Simulation summary

Q: What does r2SCAN give for Na2ZnO2 (space group P21/c)?
A: The volume is 12.9 Å³/atom.

Task: estimate the HSE12+SOC result for Ba2IrO4 (space group I4/mmm).
Answer: volume 15.2 Å³/atom

Task: estimate the r2SCAN result for RhCuGa4 (space group I41/amd).
Answer: volume 16.3 Å³/atom

Q: What does r²SCAN+U give for O9V4Zn2 (space group P-1)?
A: The volume is 10.1 Å³/atom.

Task: estimate the optB88-vdW result for cubic Laves phase Fe2Gd.
Answer: volume 15.9 Å³/atom

Q: What does LAK give for Ca3Ga2O6 (space group I4/mmm)?
A: The volume is 12.6 Å³/atom.

Q: What does r²SCAN+rVV10 give for I6In5 (space group C2/m)?
A: The volume is 39.9 Å³/atom.

Q: What does PBEsol give for Cu3HfTi (space group P4mm) (1 + 1 superlattice)?
A: The volume is 14.4 Å³/atom.

Q: What does r2SCAN give for C4CuTi6 (space group Cmcm)?
A: The volume is 11.7 Å³/atom.

Q: What does r2SCAN give for Al3Sc5 (space group C2/m)?
A: The volume is 21.9 Å³/atom.

Task: estimate the PET-OMat-S+D3(BJ) (machine-learned potential) result for Cd2PbSe4Zn (space group P1) (Cm order with 54% unlike pairs).
Answer: volume 27.3 Å³/atom

Task: estimate the PBE0 result for pyrochlore O7Sn2Ta2.
Answer: volume 13.6 Å³/atom
Measurements on O7Sn2Ta2 (Fd-3m) find a volume of 13.08 Å³/atom (diffraction).

Task: estimate the r²SCAN+D4 result for ordered AlAs0.25Sb0.75 (space group Pmm2).
Answer: volume 27.4 Å³/atom

Q: What does MACE-MPA-0 (machine-learned potential) give for Ba4O12Ru2TaZr (space group R-3m)?
A: The volume is 14.8 Å³/atom.

Q: What does HSE06 give for AgBa2O6Sb (space group I4/m)?
A: The volume is 14.5 Å³/atom.

Task: estimate the r²SCAN+D3(BJ) result for AgO5Te2 (space group C2/c).
Answer: volume 14.9 Å³/atom